Computed values

hybrid DFT (HSE06) gives Bi2 Cs1 Rb1 (space group P2_1/c, No. 14) (temperature: 300) a lattice thermal conductivity in its best direction at 300 K by the Boltzmann equation in HSE06 of 0.32 W/(m K), a mean lattice thermal conductivity with one isotope of each element at 300 K by the Boltzmann equation in HSE06 of 0.25 W/(m K), a share of the heat-carrying phonons' scattering that is by four-phonon collisions at 300 K by the Boltzmann equation in HSE06 of 12.3 %, a free path beyond which half of the heat is carried at 300 K by the Boltzmann equation in HSE06 of 10.3 nm, a lattice thermal conductivity along a at 300 K by the Boltzmann equation in HSE06 of 0.23 W/(m K) and a lattice thermal conductivity along b at 300 K by the Boltzmann equation in HSE06 of 0.32 W/(m K). DFT (r2SCAN) gives Mg5 Si2 Sr1 (space group Immm, No. 71) a unscreened plasma energy of free electrons of 2.49 eV, a least unscreened plasma energy over polarisations of 2.19 eV, a lowest plasmon of 12.16 eV, a sunlight absorbed by an opaque piece of 47 %, a daylight through a 10 nm film of 16 % and a width of hyperbolic range of 0.00 eV. hybrid DFT (HSE06) predicts that BaGdO6I (space group P312) has a net magnetic moment of 0.78 μB per atom. DFT (LDA) predicts that Ir3Si2 (space group P-3m1) (remark: doubtful: it includes the strain energy of another functional's geometry) has a formation energy of -0.64 eV per atom. r²SCAN+rVV10 gives MnPd3Te8 (space group C2/m) a states at the Fermi level of 0.48 per eV per atom. r²SCAN shifted to the HSE06 gap gives Ac1 Au1 H1 Sb1 (space group P3m1, No. 156) a refractive index at long wavelengths of 4.00, an electronic permittivity of 16.0, a refractive index at 589 nm of 4.39, a birefringence at long wavelengths of 0.266, a birefringence at 589 nm of 0.313 and an onset of direct absorption at 1 per μm of 1.23 eV. HSE06+BSE predicts that Ag1 B1 C4 N4 (space group P-43m, No. 215) has a binding energy of the lowest direct exciton of 1.908 eV, an energy of the lowest bright exciton of 4.280 eV and a refractive index at 589 nm with excitons of 1.732. r²SCAN+rVV10 predicts that F1 Np1 S2 Tl1 (space group P2_1/m, No. 11) has an electrons per atom (filled shells, Np 5f) of 3.9, a band centre from the valence band top (filled shells, Np 5f) of -0.78 eV, an electrons per atom (filled shells, S 3p) of 4.5, a band centre from the valence band top (filled shells, S 3p) of -1.99 eV, an electrons per atom (filled shells, F 2p) of 5.4 and a band centre from the valence band top (filled shells, F 2p) of -4.96 eV. DFT (r2SCAN) predicts that As2 Mg3 O8 (space group Cmce, No. 64) has a formation energy of -2.23 eV per atom. Measurements on As2 Mg3 O8 (phase not stated) find a formation enthalpy of -3091.3 kJ/mol (298 K). DFT (LDA) predicts that ZrPtGe (space group F-43m) has a lowest optical phonon at the zone centre (negative if imaginary) of 184.4 cm⁻¹. r²SCAN shifted to the HSE06 gap predicts that UNF (space group P4/nmm) has a refractive index at long wavelengths of 2.48, an electronic permittivity of 6.16, a refractive index at 589 nm of 2.91, a birefringence at long wavelengths of 0.136, a birefringence at 589 nm of 0.321 and an onset of direct absorption at 1 per μm of 2.44 eV. r²SCAN+rVV10 predicts that rock salt PbPo has a density of 9.54 g/cm³, an energy above competing phases of -143 meV/atom and a cohesive energy of 3.11 eV/atom. In experiments on PbPo (Fm-3m), the density is 9.6 g/cm³ (halite). HSE06+SOC predicts that hole transport in Mg6 S1 Se5 (space group C2/m, No. 12) has a Seebeck coefficient at 300 K (doping 1e+18 per cm³) of 549 μV/K, a Seebeck coefficient at 300 K (doping 1e+19 per cm³) of 355 μV/K, a Seebeck coefficient at 300 K (doping 1e+20 per cm³) of 181 μV/K and a Seebeck coefficient at 300 K (doping 1e+21 per cm³) of 68 μV/K. hybrid DFT (HSE06) gives the W 4f7/2 core level of Ba2WO5 (space group Pnma) a binding energy from the valence band top of 32.45 eV. DFT (r2SCAN) predicts that Mg1 Te1 (space group Pnnm, No. 58) has a volume of 34.7 Å³ per atom. When Mg1 Te1 (P63mc) is measured, the volume is 32.42 Å³/atom (diffraction). DFT (r2SCAN) gives Mg3 Ni1 (space group P4_2/mnm, No. 136) a states at the Fermi level per eV per atom of its element (Ni 3d) of 0.60. TM predicts that Co1 Ni2 Pt1 Si5 (space group Imm2, No. 44) (biaxial ε∥ = +1.5%, (001) plane) has a calculated band gap of 0.00 eV. DFT (r2SCAN) predicts that Ag2 In3 La3 Pd1 (space group P-62m, No. 189) has a colour CIELAB (L*) of 79, a colour CIELAB (a*) of -1, a colour CIELAB (b*) of 4 and a colour CIELAB (C*) of 5. DFT (r2SCAN) predicts that PdCrO4 (space group I41md) has a mean interband ε2 from 800 to 2500 nm of 8.9. DFT (r2SCAN) predicts that Ga3 Mg1 Ni4 Y2 (space group P-4m2, No. 115) has a shear modulus of 30.2 GPa, a Young's modulus of 82.9 GPa, a Poisson ratio of 0.37, a density of 6.52 g/cm³, a hydrostatic bulk modulus of 105 GPa and a universal anisotropy index of 1.7. DFT (r2SCAN) gives Hf2NbTe (space group P4/mmm) a resistivity times mean free path along worst axis of 20.4 ×10⁻¹⁶ Ω m². DFT (r2SCAN) gives Mg4Pd3In8 (space group P-4m2) an interband ε2 (3 eV) of 5.8 and an interband ε2 (5 eV) of 2.8. r²SCAN+rVV10 gives Pb5 Te6 (space group C2/m, No. 12) a shear modulus of 10 GPa and a Young's modulus of 27 GPa. DFT (r2SCAN) predicts that Ga1 Ir1 Sr1 (space group C2/m, No. 12) has a states at Fermi level with spin-orbit coupling of 0.71 per eV per atom. r²SCAN+rVV10 with HSE06 band edges gives iodine incorporated on the selenium sublattice in 2H ε-GaSe (2g (0, 0, 0.35)) a unpaired electrons (charge +1) of 0.00, a unpaired electrons (charge 0) of 1 and a unpaired electrons (charge -1) of 0.00. HSE12s predicts that Cs2 F4 In1 Rb1 (space group P2/m, No. 10) has an elastic Debye temperature of 165.2 K. hybrid DFT (HSE06) predicts that nitrogen incorporated on the oxygen sublattice in high-temperature BaSiO3 (on the 4a site, fractional coordinates 0.18, 0.28, 0.54) has an emission width at 300 K (electron capture at charge 0) of 0.79 eV. r²SCAN+rVV10 with HSE06 band edges predicts that a F-43m GaP (110)/R-3 CaPdF6 (01-12) heterostructure has a valence offset (film less substrate) of 3.65 eV and a conduction offset (film less substrate) of 1.43 eV. SCAN predicts that In5 Lu1 Ru1 (space group P4/mmm, No. 123) has a density of states within about 0.2 eV of the Fermi level of 0.370 states/eV per atom. DFT (r2SCAN) predicts that As4 Ni1 Ru3 (space group Pm, No. 6) has an electrons per atom (filled shells, Ni 3d) of 8.8, a band centre from the Fermi level (filled shells, Ni 3d) of -2.23 eV, an electrons per atom (filled shells, Ru 4d) of 7.4, a band centre from the Fermi level (filled shells, Ru 4d) of -2.70 eV, an electrons per atom (filled shells, As 4s) of 1.6 and a band centre from the Fermi level (filled shells, As 4s) of -12.06 eV. r²SCAN+U predicts that Cr1 Eu1 F6 (space group Fm-3m, No. 225) has a site moments (Eu) of 5.91 μB and a site moments (Cr) of 2.37 μB. DFT (r2SCAN) gives Ca2 O7 Rh2 (space group Fd-3m, No. 227) a mean field temperature of 301 K, a Curie Weiss temperature of 301 K and a magnon bandwidth of 118 meV.